Calculated properties

With r²SCAN+U, we obtain for CaV(BO3)2 [P-1] a shear modulus μ of 57.9 GPa, a Young's modulus E of 152 GPa, a Poisson's ratio (μ) of 0.31, a crystallographic density Dx of 3.37 g/cm3, a bulk modulus (K) of 125 GPa and an A^U of 1.9.

With LDA, we obtain for Sn3S2Se4 [P-3m1] (+3% biaxial strain in the (0001) plane) (remark: doubtful: it relaxed to a cell whose proportions differ from the given one's by over 8%) a volume per atom of 23.9 Å^3/atom.

Calculations on electrons in the conduction band of BeZnGe2As4 [I-42m] with r²SCAN + spin-orbit coupling (remark: The undoped crystal's own electrons and holes change the coefficient by 10 μV/K or more up to 10¹⁸ per cm³ at 300 K, up to 10¹⁹ at 600 K and up to 10¹⁹ at 900 K, and the second set's often at heavier doping and lower temperature too. Those values hang on the gap, and on giving electrons and holes the same relaxation time. r2SCAN can close a real gap. HSE06 gives these bands a gap of 0.37 eV) yield a peak relaxation-time-normalized power factor at 300 K of 2.8 ×10¹⁰ W/(m K² s), a peak relaxation-time-normalized power factor at 600 K of 12 ×10¹⁰ W/(m K² s) and a peak relaxation-time-normalized power factor at 900 K of 26 ×10¹⁰ W/(m K² s).

Calculations on Cs2KRhH6 [Fm-3m] with HSE06 yield a bulk modulus of 22 GPa.

With r2SCAN, we obtain for Ti3Al2O [P4132] a phonon-limited resistivity at 300 K along the most conductive direction (r2SCAN, with any spin-orbit correction) of 105.61 μΩ cm.

When BiNbO4 (Pnna) is measured, the optical gap is 3.08 eV (at an unstated temperature, by diffuse reflectance, on a polycrystal). With G0W0 with spin-orbit coupling, we obtain for bismuth niobate (BiNbO4) [Pnna] a computed band gap of 4.32 eV.

With r2SCAN, we obtain for CaCd3O4 [Cmmm] a conduction-band density-of-states effective mass of 0.20 mₑ, a conduction-band effective DOS at 300 K of 2.3e+18 cm^-3, a spacing of the two lowest CBs of 4.47 eV, a hole eff. mass of 0.91 mₑ, a density-of-states mass md* for holes of 2.8 mₑ and an effective valence band density of states (300 K) of 1.2e+20 cm^-3.

Calculations on strontium indium sulfide (SrIn2S4) [Fddd] with r²SCAN+rVV10 yield an energy above the convex hull of 0.0 meV/atom, an E_coh of 4.09 eV atom⁻¹ and a crystallographic density Dx of 4.11 g/cm3.

With r2SCAN, we obtain for FeRh5Ga2 [I4/mmm] a mean Bader charge on iron atoms of 0.80 e, a mean Bader charge on rhodium atoms of -0.41 e and a mean Bader charge on gallium atoms of 0.62 e.

With r²SCAN+rVV10, we obtain for NpSe4Cl6 [P-1] a site-resolved magnetic moment (Np) of 2.82 μB.

Calculations on CrPd5Cu4 [P4/mmm] with r2SCAN yield an occupation n_3d per Cr atom of 4.8, an occupied Cr 3d band centre relative to EF of -1.75 eV, an occupation n_4d per Pd atom of 9.5, an occupied Pd 4d band centre relative to EF of -2.70 eV, an occupation n_3d per Cu atom of 9.8 and an occupied Cu 3d band centre relative to EF of -2.04 eV.

Calculations on Y6Pd5Au [Immm] with r2SCAN yield an Y 4d projected DOS at the Fermi level (states/eV per Y atom) of 0.74, a Pd 4d projected DOS at the Fermi level (states/eV per Pd atom) of 0.19 and an Au 5d projected DOS at the Fermi level (states/eV per Au atom) of 0.097.